First-principles data

At the r²SCAN level, tetragonal ZrCo₂Zn [P4/mmm, No. 123] shows a free-carrier plasma frequency of 1.43 eV, a Fermi velocity vF (rms) of 3.87 ×10⁵ m/s, a bulk resistivity × electron mean free path of 96.8 ×10⁻¹⁶ Ω m², a minimum plasma frequency of 1.38 eV, a highest plasma frequency ωp in any direction of 1.46 eV and a product of resistivity and electron mean free path along the most favourable axis of 96.5 ×10⁻¹⁶ Ω m².
According to r2SCAN+U, rhombohedral CuTaO₃ [R-3, No. 148] has a net spin moment of 0.00 Bohr magnetons per atom.
At the r2SCAN with HSE06 band edges level, nitrogen substituting for oxygen in monoclinic YBS₃O₁₂ [C2/c, No. 15] (site 8f at 0.03 0.25 0.88, in the growth that favours it most) shows a formation energy with the Fermi level at midgap of 2.72 eV.
According to r2SCAN+rVV10, a film of Sn(100) [I4₁/amd] on ScPt₃(111) [Pm-3m] has a work per unit area to separate the interface into two free surfaces of 2.46 J m-2, a minimum distance across the interface d_min of 2.60 Å and a ΔΦ (film relative to the substrate) of -0.741 eV.
According to r2SCAN+rVV10, Sc4SnSbTe2 [P2/m] has an elastic constant C46 of 18.3 GPa.
According to DFT-LDA, tetragonal Mg₄GaSn₅ [P4/mmm, No. 123] has an electronic DOS in a window of about ±0.2 eV centered on the Fermi energy of 0.421 states/eV per atom.
At the r2SCAN+rVV10 level, a film of MgS(100) [Fm-3m] on MgSc₂S₄(100) [Fd-3m], lattice match 2 shows a work per unit area to separate the interface into two free surfaces of 0.414 J m-2, a minimum distance across the interface d_min of 2.51 Å and an interface dipole (ID) of -1.11 eV.
At the r²SCAN level, hexagonal Sc₂CBi [P6₃/mmc, No. 194] shows a density of states at the Fermi level of 0.28 per eV per atom.
At the HSE level, a silicon-site vacancy in amorphous La₂Si₂O₇ (mean over sites) (remark: this method missed its lab check; a learned potential made the glass) shows a vertical charge transition level above the VBM, charge -3 to -4 of 4.28 eV, a vertical charge transition level below the CBM, charge -3 to -4 of 1.55 eV, a vertical charge transition level above the VBM, charge -4 to -3 of 0.90 eV and a vertical charge transition level below the CBM, charge -4 to -3 of 5.03 eV.
At the r²SCAN level, CaTiO3 [Imma] shows a volume per atom of 11.2 Å^3/atom. In experiments on CaTiO3 (Pnma), the volume is 11.17 Å³/atom (diffraction).
According to r2SCAN+rVV10, a film of PdCu₃(100) [Pm-3m] on Cu₂ZnGeSe₄(001) [I-42m] has a minimum distance across the interface d_min of 2.44 Å and an interface dipole (ID) of 0.39 eV.
At the r2SCAN with HSE06 band edges level, oxygen substituting for nitrogen in orthorhombic Mg₃WN₄ [Pmn2₁, No. 31] (site 2a at 0 0.14 0.6) shows a donor level (+1/0) above Ev of 3.77 eV, a donor level (+1/0) below Ec of 1.05 eV, an acceptor level (0/-1) above Ev of 3.85 eV and an acceptor level (0/-1) below Ec of 0.98 eV.
According to r2SCAN+U, triclinic CuIn₂PuO₈ [P-1, No. 2] has a mean Bader basin volume V_Bader of Cu of 9.6 Å^3, a mean Bader basin volume V_Bader of In of 12.0 Å^3, a mean Bader basin volume V_Bader of Pu of 13.0 Å^3 and a mean Bader basin volume V_Bader of O of 13.2 Å^3.
At the r²SCAN level, K2Al(IO3)6 [R-3] shows a DOS(EF) (with SOC) of 0.28 per eV per atom.
According to r2SCAN+rVV10, monoclinic TaP₂NCl₁₂ [C2/c, No. 15] has an effective mass of electrons at an angle of 16° to [10−1] of 3.3 mₑ, an effective mass of electrons at an angle of 10° to [101] of 5.5 mₑ and an electron mass parallel to the b-axis of 8.6 mₑ.
According to r2SCAN+rVV10, TaZnPd6 [P-6m2] has a formation energy from the elements of -0.43 eV atom⁻¹.